Computed values

AuCo₄Ti (F4̄3m), substitutional vanadium impurity at the Ti site, substituted fraction x = 1/4 by DFT-r2SCAN (remark: doubtful) -> mean density of states in a window of roughly ±0.4 eV centred on E_F 0.930 states/eV per atom, spin polarisation near the Fermi level -51.08 %, maximum local spin moment 2.200 μ_B
Ti3Pd13 (P-6m2), on the lattice of Ti3Ni13 by DFT-PBEsol -> mean density of states in a window of roughly ±0.4 eV centred on E_F 0.639 states/eV per atom
paramontroseite vanadium dioxide, +2.4% equibiaxial strain in (010), other strain components zero by DFT-PBEsol -> mean density of states in a window of roughly ±0.4 eV centred on E_F 0.517 states/eV per atom, spin polarisation near the Fermi level 88.42 %, maximum local spin moment 0.858 μ_B, energy relative to the unstrained structure 7.458 meV/atom, direction-averaged in-plane stress σ_ip (positive for tension) 4.757 GPa
Ti₃Zr₂C₅ (R3̄m), neutral C vacancy (site 2 of 3), 40 atoms per supercell by HSE03 -> mean density of states in a window of roughly ±0.4 eV centred on E_F 0.153 states/eV per atom
Fe8Ga2AlZn (P-1) by PBEsol+SOC -> mean density of states in a window of roughly ±0.4 eV centred on E_F 0.533 states/eV per atom, maximum local spin moment 2.309 μ_B, magnitude of the largest atomic orbital magnetic moment 0.053 μ_B
Co₆MgSbAs₃ (P6̄m2), neutral Co vacancy (4-fold site), 33 atoms per supercell by DFT-HSE06 -> mean density of states in a window of roughly ±0.4 eV centred on E_F 0.213 states/eV per atom, spin polarisation near the Fermi level 36.66 %, net spin magnetization integrated over the cell 19.02 μ_B, maximum local spin moment 1.686 μ_B
Ta7Ge (Fmmm) by DFT-r2SCAN -> mean density of states in a window of roughly ±0.4 eV centred on E_F 0.892 states/eV per atom
NiInAg₂F₈ (P2/m) by rVV10 -> mean density of states in a window of roughly ±0.4 eV centred on E_F 0.510 states/eV per atom, spin polarisation near the Fermi level 14.55 %, maximum local spin moment 1.215 μ_B
YLaMg (I4mm), substitutional Cd impurity at the Mg site, substituted fraction x = 1/9 by DFT-PBEsol -> mean density of states in a window of roughly ±0.4 eV centred on E_F 1.172 states/eV per atom
Y₂La₂O (P4/mmm), substitutional Gd impurity at the Y site (14-fold site), substituted fraction x = 1/12 by DFT-PBEsol -> mean density of states in a window of roughly ±0.4 eV centred on E_F 1.002 states/eV per atom, spin polarisation near the Fermi level -2.21 %, net spin magnetization integrated over the cell 7.141 μ_B, maximum local spin moment 6.934 μ_B
γ-MoC (P-6m2), Zr substituting for Mo, 1 in 18 by DFT-PBEsol -> mean density of states in a window of roughly ±0.4 eV centred on E_F 0.302 states/eV per atom
Ta₅Ti (P2/m) by HSE12+SOC -> mean density of states in a window of roughly ±0.4 eV centred on E_F 1.006 states/eV per atom
Zn₆Mg₆Ca (P6/mmm), substitutional Pb impurity at the Mg site (15-fold site), substituted fraction x = 1/18 by DFT-HSE06 -> mean density of states in a window of roughly ±0.4 eV centred on E_F 0.293 states/eV per atom
Co₂AlTi (P4/mmm) by r2SCAN+SOC -> mean density of states in a window of roughly ±0.4 eV centred on E_F 0.321 states/eV per atom, maximum local spin moment 0.873 μ_B, magnitude of the largest atomic orbital magnetic moment 0.020 μ_B; vs experiment: Co2AlTi (Fm-3m): ordered moment = 0.35 μB (for Co)
FeMnSr₂O₆ (P4/mmm) by DFT (LDA) -> mean density of states in a window of roughly ±0.4 eV centred on E_F 0.450 states/eV per atom, spin polarisation near the Fermi level 36.29 %, maximum local spin moment 2.659 μ_B
Sn₈NiCoPd₂ (I4/mmm) by revTPSS -> mean density of states in a window of roughly ±0.4 eV centred on E_F 0.424 states/eV per atom
Pt₄S (P4̄2₁c) by AM05 -> mean density of states in a window of roughly ±0.4 eV centred on E_F 0.627 states/eV per atom
Sn₅Ge₁₀Pb (P3m1), +2% equibiaxial strain in (0001), other strain components zero by optB88-vdW -> mean density of states in a window of roughly ±0.4 eV centred on E_F 0.126 states/eV per atom
Al₃NiCoIrZr₃ (P6̄) by DFT-HSE06 -> mean density of states in a window of roughly ±0.4 eV centred on E_F 0.327 states/eV per atom
Au₃Pt (R3̄m) by r2SCAN+rVV10 -> mean density of states in a window of roughly ±0.4 eV centred on E_F 0.370 states/eV per atom
NiZrSi (Imm2), substitutional Hf impurity at the Zr site (site 1 of 2), substituted fraction x = 1/8 by HSEsol -> mean density of states in a window of roughly ±0.4 eV centred on E_F 0.436 states/eV per atom
nickel digermanide (Pnnm) by DFT (LDA) -> mean density of states in a window of roughly ±0.4 eV centred on E_F 0.393 states/eV per atom, highest zone-center phonon frequency of the computed cell 282.3 cm-1
Mo2SnSe6 (Cm), neutral Se-on-Mo antisite (site 2 of 2), 27-atom cell by DFT (LDA) (remark: doubtful: the cells may differ in a second way, such as a distortion that only some of them made, so their differences needn't come from the stated change) -> mean density of states in a window of roughly ±0.4 eV centred on E_F 0.351 states/eV per atom
Fe₃Ge (Fm3̄m) by DFT (LDA) -> mean density of states in a window of roughly ±0.4 eV centred on E_F 0.971 states/eV per atom, spin polarisation near the Fermi level -7.05 %, maximum local spin moment 2.490 μ_B; vs experiment: Fe3Ge (Pm-3m): ordered moment = 2.2 μB (for Fe, magnetization and Mossbauer spectroscopy)